formula; symmetry; case; measured; functional; remark; result
BaMgHgF6; Imma; -; -; r2SCAN meta-GGA; -; "V_zz at the Ba nucleus -15.0 ×10²¹ V/m²; η of the EFG at Ba 0.21; magnitude of the Ba quadrupole coupling constant 85.9 MHz; frequency of the uppermost Ba NQR line 43.3 MHz; V_zz at the Mg nucleus 0.90 ×10²¹ V/m²; η of the EFG at Mg 0.45"
C10H8CuN10; P21/c; -; -; r2SCAN+rVV10; -; enthalpy of formation 0.10 eV atom⁻¹
BaSn3O4; #190; nitrogen at an interstitial site; -; r2SCAN, against HSE06's band edges; -; "donor level below the CBM 1.97 eV; acceptor energy level E_A measured from the top of the valence band 0.96 eV; depth of the defect's deepest level from the nearer band edge 0.96 eV"
CsCl-type ScZn; -; neutral missing scandium atom, scandium-rich environment; -; r2SCAN meta-GGA; -; "ΔE_f without atomic relaxation 2.46 eV; ΔM_net 0.0 Bohr magnetons"
β-Al0.25In0.25Ga1.5O3/β-Al0.75In0.5Ga0.75O3 heterostructure, strained to β-Al0.75In0.5Ga0.75O3 (010); -; -; -; a dielectric-dependent hybrid+SOC; this method failed a lab check: barrier for holes; valence-band edge of the first layer above that of the second layer 0.0127 eV
PtI3; C2/c; -; -; r2SCAN meta-GGA; -; hole conductivity effective mass (directional harmonic mean) 1.304 m₀
Sr2Cu(SeO3)2Cl2; P21/c; -; -; r2SCAN+U; -; "occupation n_2p per O atom 5.0; O 2p-band center vs. VBM (occupied states) -2.94 eV"
Sr2AgSn3; #25; -; -; r2SCAN meta-GGA; -; "ε_2 at 0.5 eV excluding the intraband (Drude) term 17; ε_2 at 0.75 eV excluding the intraband (Drude) term 18; ε_2 at 1 eV excluding the intraband (Drude) term 11; ε_2 at 1.25 eV excluding the intraband (Drude) term 15; ε_2 at 1.5 eV excluding the intraband (Drude) term 13; ε_2 at 2 eV excluding the intraband (Drude) term 20"
NbW3Fe8; #156; -; -; r2SCAN meta-GGA; -; "V_zz at the Nb nucleus 0.09 ×10²¹ V/m²; η of the EFG at Nb 0.00; magnitude of the Nb quadrupole coupling constant 0.709 MHz; frequency of the uppermost Nb NQR line 0.118 MHz"
PdNiO2; #166; -; -; LAK; -; "electronic density of states near the Fermi level (within about 0.2 eV) 0.605 states/eV per atom; avg. Fermi velocity v_F 2.927 10⁵ m/s"
ZrNiAl; #189; -; -; r2SCAN meta-GGA; -; total magnetic moment per atom 0.00 μB/atom
amorphous SiO2; -; Se on O's site, mean over sites, Fermi level at the valence band's top, against trigonal Se and O2 molecules; -; r2SCAN meta-GGA; "the same calculation in HSE06 failed its lab check; a learned potential made the glass"; "formation energy for q = +2 3.63 eV; formation energy for q = +1 3.19 eV; formation energy for q = 0 4.28 eV; formation energy for q = -1 10.67 eV"
CuZnV2O6; #1; -; -; r2SCAN+U; -; total magnetic moment per atom 0.10 μB/atom
Ca3TeO6; P21/c; Li on Ca's site, site 2a at 0 0 0; -; HSE06 hybrid DFT; further charges may be stable; "(+/0) level relative to the valence band maximum 0.46 eV; donor ionization energy (+/0) 4.99 eV; acceptor ionization energy (0/-) 0.74 eV; (0/-) level's depth below the conduction band minimum 4.71 eV"
Mn4Ta2O9; #9; -; Mn4Ta2O9 (trigonal corundum-derived, P-3c1): ordered moment 4.8 μB (for Mn, 1 K, powder neutron diffraction); r2SCAN+U; -; "largest local spin moment inside an integration sphere 4.17 Bohr magnetons; average spin splitting within 1 eV below the valence band maximum 0.022 eV; mean spin-splitting energy over the first 1 eV of the unoccupied bands 0.025 eV; energy of the lowest competing magnetic order relative to the lowest altermagnetic order 1.0 meV per magnetic atom"
Hf7ZrO16; #2; niobium atom occupying a hafnium lattice site, Wyckoff position 2i (0.33, 0.09, 0.97); -; r2SCAN with HSE06 band edges; -; "number of unpaired electrons (q = +1) 0.00; number of unpaired electrons (q = 0) 1; number of unpaired electrons (q = -1) 2"